Computed values

Calculations on FePb (Cmmm) with SOGGA11 yield a magnetization M of 1.12 μB per atom.
With r²SCAN, we obtain for HoZnPO (R3̄m) (remark: 4f moments left out) a magnetization M of 0.00 μB per atom.
With r2SCANh, we obtain for LuGa₃Nb₁₂O₃₆ (Cm) a magnetization M of 0.00 μB per atom.
With r²SCAN, we obtain for Nb₂CoSi₂ (C2/m) a magnetization M of 0.00 μB per atom.
Calculations on RhP3 (Im-3) with r²SCAN yield a magnetization M of 0.00 μB per atom.
Calculations on Th₂Se₃ (thorium sesquiselenide) (P4̄m2) with r²SCAN yield a magnetization M of 0.00 μB per atom.
With HSE06, we obtain for PuSb (plutonium monoantimonide) (Fm3̄m) a magnetization M of 2.54 μB per atom. Measurements on it find a saturation moment per atom of 0.335 μB (magnetization along the easy [100] axis).
With r²SCAN, we obtain for MgZn2-type KAu₂ a magnetization M of 0.00 μB per atom.
Calculations on RuTaO₄ (I4₁md) with r2SCANh yield a magnetization M of 0.00 μB per atom.
With r2SCAN+rVV10, we obtain for SrSn₂O₃ (Pcca) a magnetization M of 0.00 μB per atom.
With r2SCAN+U+rVV10, we obtain for α-sodium ferrite a magnetization M of 0.00 μB per atom. When it is measured, the saturation moment per atom is 1.25 μB (in a saturating field, pulsed-field magnetization to 25 T).
With r2SCAN+U, we obtain for Rb₄PuO₅ (I4/m) a magnetization M of 0.00 μB per atom.
With HSE06, we obtain for Ti2VO5 (C2/c) a magnetization M of 0.00 μB per atom.
With r²SCAN, we obtain for TiCu₃Au₂ (Cmcm) a magnetization M of 0.00 μB per atom.
With WC, we obtain for RuBi6O12 (R-3) a magnetization M of 0.10 μB per atom.
Calculations on MnRhGa₂ (P4/mmm) with r²SCAN yield a magnetization M of 0.70 μB per atom.
With r²SCAN, we obtain for SrYO₂ (Pca2₁) a magnetization M of 0.00 μB per atom.
With HSE06, we obtain for LaCoPtSi₂ (P4/nmm) (on the lattice of LaIrPtSi2) a magnetization M of 0.16 μB per atom.
With r²SCAN, we obtain for PuMn₂ (R3̄m) a magnetization M of 0.83 μB per atom.
Calculations on Nd₂BeO₃ (Immm) with PBEsol (remark: 4f moments left out) yield a magnetization M of 0.00 μB per atom.
With r2SCAN+U, we obtain for ScPuO₃ (Pnma) a magnetization M of 0.00 μB per atom.
Calculations on cubic cadmium telluride with r²SCAN yield a magnetization M of 0.00 μB per atom.
With r²SCAN, we obtain for TiFeIrIn (F-43m) a magnetization M of 0.00 μB per atom.
With HSE06, we obtain for clinopyroxene CaMnSi₂O₆ a magnetization M of 0.00 μB per atom.
Calculations on Fe6CoGe (P4/mmm) with r²SCAN yield a magnetization M of 2.22 μB per atom.
Calculations on a free-standing 2D crystal of Hf₂VS₄Se₂ (C2/m) (2 layers) with optB86b-vdW yield a magnetization M of 0.11 μB per atom.
Calculations on MnInZrSe₃ (Cmcm) with r²SCAN yield a magnetization M of 0.00 μB per atom.
With optPBE-vdW, we obtain for NiCo6Ag (P4/mmm) (at 6 GPa) a magnetization M of 1.31 μB per atom.
Calculations on the CoPt₂Ni(110) surface (Pmm2) (6.5 Å film) with r²SCAN yield a magnetization M of 0.96 μB per atom.
With r2SCAN+rVV10, we obtain for PSe (P21/c) a magnetization M of 0.00 μB per atom.
With PBEsol, we obtain for Mn2Li5Ga (Pbam) (on the lattice of Mn2Ag5Ga) a magnetization M of 0.00 μB per atom.
With r2SCAN+rVV10, we obtain for Rb₂Y₂NpS₆ (C2/m) a magnetization M of 0.00 μB per atom.